How well do first-principles methods describe rock-salt TaC?

Debye temperature
- measured: 489 K (calorimetric, computed per mole of metal atoms only, low-temperature specific heat)
- calculated, DFT-HSE06: 607.5 K
- calculated, DFT (LDA): 598.4 K
- calculated, MACE-MPA-0 (machine-learned potential): 571.9 K
- calculated, rev-vdW-DF2: 589.4 K
- calculated, DFT-PBEsol: 589.7 K
- calculated, LAK: 588.6 K
- calculated, MS2: 584.7 K
- calculated, DFT-PBE: 580.1 K
- calculated, AM05: 592.9 K
- calculated, PET-OMAD-S (machine-learned potential): 488.4 K
- calculated, rVV10: 560.6 K
- calculated, CHGNet 0.3.0 (machine-learned potential): 297 K
- calculated, PET-OMat-S (machine-learned potential): 523.2 K
- calculated, DFT-r2SCAN: 591.7 K

Volume
- measured: 11.04 Å³/atom (diffraction)
- calculated, DFT-PBE: 11.22 Å³/atom
- calculated, MS1: 11.02 Å³/atom
- calculated, DFT-PBEsol: 10.95 Å³/atom
- calculated, PW91: 11.28 Å³/atom
- calculated, PBE0: 11 Å³/atom
- calculated, r²SCAN+D3(BJ)-ATM: 11.04 Å³/atom
- calculated, r²SCAN0: 10.96 Å³/atom
- calculated, DFT-HSE06: 11.01 Å³/atom
- calculated, vdW-DF3-opt2: 11.08 Å³/atom
- calculated, MACE-MPA-0 (a learned potential that was trained on PBE), at its own relaxed structure and not DFT's: 11.16 Å³/atom
- calculated, rMS-RPBEl: 11.1 Å³/atom
- calculated, DFT-r2SCAN: 11.11 Å³/atom
- calculated, PET-OMat-S (machine-learned potential): 11.22 Å³/atom
- calculated, DFT (LDA): 10.75 Å³/atom

Shear modulus
- measured: 216 GPa (room-temperature experiment of Brown et al. 1966)
- calculated, B3LYP: 222 GPa
- calculated, MS2: 231.4 GPa
- calculated, RPBE: 213 GPa
- calculated, HSE06+D3: 266 GPa
- calculated, DFT-HSE06: 246.8 GPa
- calculated, PBE+D3: 232 GPa
- calculated, revPBE+D3: 239 GPa
- calculated, BLYP: 200 GPa
- calculated, DFT-PBEsol: 230.8 GPa
- calculated, DFT-r2SCAN: 232 GPa
- calculated, PBE0: 248 GPa
- calculated, DFT (LDA): 239.8 GPa
- calculated, r²SCAN+D3: 238 GPa
- calculated, optB88-vdW: 217 GPa

Entropy at 300 K
- measured: 10.1 cal/(mol K) (standard entropy, S(298.15 K) - S(0 K))
- calculated, PET-OMAD-S (machine-learned potential): 46.72 J/(K mol TaC)
- calculated, DFT-PBE: 43.24 J/(K mol TaC)
- calculated, DFT-PBEsol: 40.78 J/(K mol TaC)
- calculated, DFT (LDA): 41.22 J/(K mol TaC)

Poisson's ratio
- measured: 0.24 (face centered cubic)
- measured: 0.25
- calculated, DFT-PBE: 0.225
- calculated, DFT-r2SCAN: 0.223
- calculated, LAK: 0.218
- calculated, DFT-PBEsol: 0.228
- calculated, PET-MAD-S 1.6 (machine-learned potential): 0.267
- calculated, DFT (LDA): 0.228
- calculated, revTPSS: 0.225
- calculated, PET-OMat-S (machine-learned potential): 0.267
- calculated, vdW-DF2: 0.229
- calculated, SevenNet-l3i5 (machine-learned potential): 0.293
- calculated, DFT-HSE06: 0.216
- calculated, MS2: 0.228
- calculated, optB88-vdW: 0.228
- calculated, PET-OMAD-S (machine-learned potential): 0.282